Electrons in La₂CaS₂F₄ in I4/mmm was studied in r2SCAN with spin–orbit coupling, where its maximum power factor divided by relaxation time at 300 K equals 4.7 ×10¹⁰ W/(m K² s), its maximum power factor divided by relaxation time at 600 K equals 11 ×10¹⁰ W/(m K² s) and its maximum power factor divided by relaxation time at 900 K equals 16 ×10¹⁰ W/(m K² s).
Within DFT (r2SCAN), Ba₂GeSe₄ in Ama2 (-1.6% (001) biaxial strain) is found to have a mean atomic volume of 32 Å³ per atom. Experiment gives unstrained Ba2GeSe4 (P21/m) a volume of 30.72 Å³/atom (diffraction).
Within r2SCAN+rVV10 with HSE06 band edges, a Ta₂Se (001) [P4/nmm] contact on ZnSe (110) [F4̄3m] (remark: this method failed a lab check: a barrier's change between two metals on one substrate) is found to have an n-type Schottky barrier height of 0.0585 eV and a p-type Schottky barrier height of 2.28 eV.
Within DFT (r2SCAN), BiInZr₄ in Cmmm (+3% biaxial (100) strain at constant perpendicular cell length) is found to have an electronic density of states near the Fermi level (within about 0.2 eV) of 0.643 states/eV per atom, a strain energy of 27.89 meV atom⁻¹ and an avg. in-plane stress (+ = tension) of 6.017 GPa.
C₁₄H₁₈Cl₂N₆O₆Pd in P1̄ was studied in r2SCAN with spin–orbit coupling, where its valence-band spin splitting Δv equals 0.00 meV, its VB spin-splitting coefficient α equals 0.00 eV Å, its conduction band spin-splitting energy equals 0.00 meV and its conduction-band spin-splitting coefficient α equals 0.00 eV Å.
Al vacancy in CdAl4Sb4S in R3m (site 3a at 0 0 0.79, in the growth that favours it most) was studied in r2SCAN+rVV10 with HSE06 band edges, where its formation energy with the Fermi level at midgap equals 2.35 eV.
Cu₂TiP₂ in P3̄m1 was studied in DFT (r2SCAN), where its mean atomic volume equals 14 Å³ per atom.
Within DFT (r2SCAN), TiGeO₄ in Cmmm is found to have a root-mean-square displacement of Ti along one axis at 0 K of 0.039 Å, a root-mean-square displacement of Ge along one axis at 0 K of 0.033 Å and a root-mean-square displacement of O along one axis at 0 K of 0.051 Å.
RhNiCaSi₂ in I4̄m2 was studied in DFT (r2SCAN), where its unscreened intraband plasma energy equals 4.41 eV, its minimum unscreened plasma energy over polarizations equals 4.33 eV, its position of the lowest plasmon resonance equals 16.43 eV, its negative of the ratio of the real to the imaginary part of the permittivity at 633 nm equals 0.32, its opaque-surface solar absorptance α_sol equals 41 % and its luminous transmittance of a 10 nm thick film equals 38 %.
LN-type TiZnO₃ (uniaxial ε_[0001] = +3.6%, ε⊥ = 0) was studied in vdW-DF-cx, where its computed direct gap Eg,dir equals 3.132 eV. Measurements on unstrained TiZnO3 (R-3) find a band gap of 3.06 eV.
Within r2SCAN+rVV10, IrAg₂NaCl₈ in P2/m is found to have an electron occupation of the 4d subshell per silver atom of 9.7, an occupied Ag 4d band center relative to the Fermi level of -2.80 eV, an electron occupation of the 5d subshell per iridium atom of 7.2, an occupied Ir 5d band center relative to the Fermi level of -2.91 eV, an electron occupation of the 3p subshell per chlorine atom of 5.4 and an occupied Cl 3p band center relative to the Fermi level of -2.82 eV.
C₁₃H₁₁ClO₄ in P1̄ was studied in r2SCAN+rVV10, where its average electron effective mass equals 3.40 mₑ.
FeEuOSe in P4/nmm was studied in DFT (r2SCAN), where its Vzz(Fe) equals 0.68 ×10²¹ V/m², its EFG asymmetry parameter η at the Fe site equals 0.00, its Vzz(O) equals 0.59 ×10²¹ V/m², its EFG asymmetry parameter η at the O site equals 0.00, its absolute value of eQV_zz/h at the oxygen nucleus equals 0.364 MHz and its highest O NQR frequency equals 0.109 MHz.
CrVO3 in R3c was studied in r2SCAN+DMFT at 600 K, paramagnetic, where its maximum DMFT instantaneous local moment √⟨m_z²⟩ equals 3.00 μ_B, its largest screened local moment along one axis from paramagnetic DMFT equals 2.86 μ_B and its DMFT band gap in the paramagnetic phase equals 1.2 eV.
MgCl₂·H₂O in Pnma was studied in r2SCAN+rVV10, where its hole effective mass along b equals 1.6 mₑ, its hole effective mass along a equals 9.9 mₑ and its effective mass of holes in the c direction equals 13 mₑ.
Within r2SCAN+D3(BJ), Cu₃Pt₂ in R3̄m is found to have a computed energy gap of 0.0 eV.